Calculated properties

r2SCAN meta-GGA run on PtSbS (P213) finished: E_hull = 29 meV per atom, cohesion energy = 4.19 eV per atom, Fermi-level density of states = 0.42 per eV per atom, unrenormalised electronic heat capacity coefficient = 2.97 mJ/(mol K²), crystallographic density Dx = 9.52 g/cm^3, E_form (SOC) = -0.436 eV per atom [experiment: Sommerfeld coefficient 4.23 mJ/(mol K²) (from 2 to 4.5 K, from the heat capacity, on a polycrystal)]
r2SCAN meta-GGA run on Sr-Mg-Cu compound SrMg3Cu8 (R3m) finished: E_hull = 51 meV per atom, cohesion energy = 3.23 eV per atom, Fermi-level density of states = 0.40 per eV per atom, unrenormalised electronic heat capacity coefficient = 11.3 mJ/(mol K²), crystallographic density Dx = 6.05 g/cm^3
r2SCAN+rVV10 run on barium platinum bromide (Ba4Pt2Br) (R-3m) finished: E_hull = 0.0 meV per atom, cohesion energy = 4.36 eV per atom, Fermi-level density of states = 0.44 per eV per atom, unrenormalised electronic heat capacity coefficient = 7.35 mJ/(mol K²), crystallographic density Dx = 6.20 g/cm^3, E_form (SOC) = -1.081 eV per atom
r2SCAN meta-GGA run on CuIn3P2S2 (P-4m2) finished: Cv(50 K) = 61.6 J/(mol K), Cv(100 K) = 112.0 J/(mol K), Cv(200 K) = 164.8 J/(mol K), Cv(298 K) = 181.6 J/(mol K), Cv(600 K) = 195.2 J/(mol K), Cv(1000 K) = 197.6 J/(mol K)
PBEsol+DMFT run on SrLaNiO4 (I4mm) finished: Sommerfeld constant = 8.715 mJ/(mol K²)
r2SCAN+U run on RbWO(P2O7) (P21/c) finished: lattice vibrational entropy at 50 K = 29 J/(mol K), lattice vibrational entropy at 100 K = 78 J/(mol K), lattice vibrational entropy at 200 K = 167 J/(mol K), lattice vibrational entropy at 298 K = 239 J/(mol K), lattice vibrational entropy at 600 K = 401 J/(mol K), lattice vibrational entropy at 1000 K = 540 J/(mol K)
r2SCAN meta-GGA run on Ta4Rh5Zn (P4/mmm) finished: E_hull = 63 meV per atom, cohesion energy = 6.56 eV per atom, Fermi-level density of states = 0.73 per eV per atom, unrenormalised electronic heat capacity coefficient = 17.3 mJ/(mol K²), crystallographic density Dx = 14.26 g/cm^3, E_form (SOC) = -0.515 eV per atom
PBEsol+DMFT run on Ti-Zr-In compound TiZrIn (I4mm) finished: Sommerfeld constant = 6.366 mJ/(mol K²)
r2SCAN meta-GGA run on V-Fe-Co compound V2FeCo9 (P4/mmm) finished: E_hull = 70 meV per atom, cohesion energy = 4.73 eV per atom, Fermi-level density of states = 0.82 per eV per atom, unrenormalised electronic heat capacity coefficient = 23.0 mJ/(mol K²), crystallographic density Dx = 8.68 g/cm^3
PBEsol+DMFT run on Ta-Co compound Ta2Co (I4/mcm), +1% (110) biaxial strain finished: Sommerfeld constant = 6.264 mJ/(mol K²)
r2SCAN meta-GGA run on Nd-Au-Sn compound NdAuSn (P63/mmc) (remark: 4f levels left out) finished: E_hull = 75 meV per atom, Fermi-level density of states = 0.34 per eV per atom, unrenormalised electronic heat capacity coefficient = 2.43 mJ/(mol K²), crystallographic density Dx = 9.97 g/cm^3, E_form (SOC) = -0.873 eV per atom
r2SCAN meta-GGA run on La-Ag-In compound La3Ag4In2 (C2/m) finished: E_hull = 38 meV per atom, cohesion energy = 3.54 eV per atom, Fermi-level density of states = 0.76 per eV per atom, unrenormalised electronic heat capacity coefficient = 16.20 mJ/(mol K²), crystallographic density Dx = 7.71 g/cm^3
PBEsol+DMFT run on Hf3Rh2NiGa3 (P-62m) finished: Sommerfeld constant = 14.499 mJ/(mol K²)
r2SCAN meta-GGA run on La-Pd-Zn compound La2Pd3Zn (Fmmm) finished: E_hull = 40 meV per atom, cohesion energy = 4.37 eV per atom, Fermi-level density of states = 0.66 per eV per atom, unrenormalised electronic heat capacity coefficient = 9.36 mJ/(mol K²), crystallographic density Dx = 8.14 g/cm^3
r2SCAN meta-GGA run on palladium bismuth antimonide (Pd15Bi4Sb) (P4/mmm) finished: E_hull = 40 meV per atom, cohesion energy = 3.90 eV per atom, Fermi-level density of states = 0.92 per eV per atom, unrenormalised electronic heat capacity coefficient = 43.2 mJ/(mol K²), crystallographic density Dx = 12.42 g/cm^3, E_form (SOC) = -0.193 eV per atom
r2SCAN meta-GGA run on Ag-In-Sn compound Ag15In4Sn (P4/mmm) finished: E_hull = 20 meV per atom, cohesion energy = 2.82 eV per atom, Fermi-level density of states = 0.27 per eV per atom, unrenormalised electronic heat capacity coefficient = 12.6 mJ/(mol K²), crystallographic density Dx = 9.88 g/cm^3, E_form (SOC) = -0.025 eV per atom
r2SCAN meta-GGA run on monoclinic CoGe finished: lattice vibrational entropy at 50 K = 3.8 J/(mol K), lattice vibrational entropy at 100 K = 16.4 J/(mol K), lattice vibrational entropy at 200 K = 41.0 J/(mol K), lattice vibrational entropy at 298 K = 58.6 J/(mol K), lattice vibrational entropy at 600 K = 92.0 J/(mol K), lattice vibrational entropy at 1000 K = 117.0 J/(mol K)
r2SCAN meta-GGA run on Pb-substituted AuSn (5 of 10 Sn sites) finished: volume change on formation from the elements = 3.21 %, formation enthalpy = -0.1502 eV/atom, energy relative to competing phases = -0.0179 eV/atom
r2SCAN+rVV10 run on GeTe2 (I-42d) finished: volume V at T = 300 K = 34.14 A^3/atom, ρ(300 K) = 5.31 g/cm^3, bulk modulus without zero-point or thermal effects = 12 GPa, 0 K bulk modulus = 12 GPa, 300 K bulk modulus = 11 GPa, heat capacity at constant pressure (T = 300 K) = 72.3 J/(mol K)
r2SCAN meta-GGA run on ZnMnScS4 (Imma) finished: E_hull = 50 meV per atom, cohesion energy = 4.28 eV per atom, Fermi-level density of states = 0.18 per eV per atom, unrenormalised electronic heat capacity coefficient = 2.94 mJ/(mol K²), crystallographic density Dx = 3.56 g/cm^3
r2SCAN meta-GGA run on holmium copper germanide (HoCuGe) (P63mc) finished: E_hull = 0.0 meV per atom, Fermi-level density of states = 0.13 per eV per atom, unrenormalised electronic heat capacity coefficient = 0.93 mJ/(mol K²), crystallographic density Dx = 9.05 g/cm^3
DFT (PBEsol) run on niobium hydride (NbH) (Cccm) finished: lowest q = 0 optical phonon frequency ν_opt (minus sign if imaginary) = 151.8 cm^-1, orientation-averaged linear thermal expansion coefficient αL(300 K) = 4.823 ppm/°C, Grüneisen parameter at 300 K = 1.316, isobaric heat capacity at 300 K = 26.08 J/(mol K), S(298.15 K) = 32.12 J/(mol K)
r2SCAN meta-GGA run on SnSbF5 (Cc) finished: Cv(50 K) = 51.1 J/(mol K), Cv(100 K) = 96.6 J/(mol K), Cv(200 K) = 140.0 J/(mol K), Cv(298 K) = 156.1 J/(mol K), Cv(600 K) = 169.4 J/(mol K), Cv(1000 K) = 172.9 J/(mol K)
PBEsol+DMFT run on palladium platinum nickel germanide (PdPt2NiGe2) (P3m1) finished: Sommerfeld constant = 5.664 mJ/(mol K²)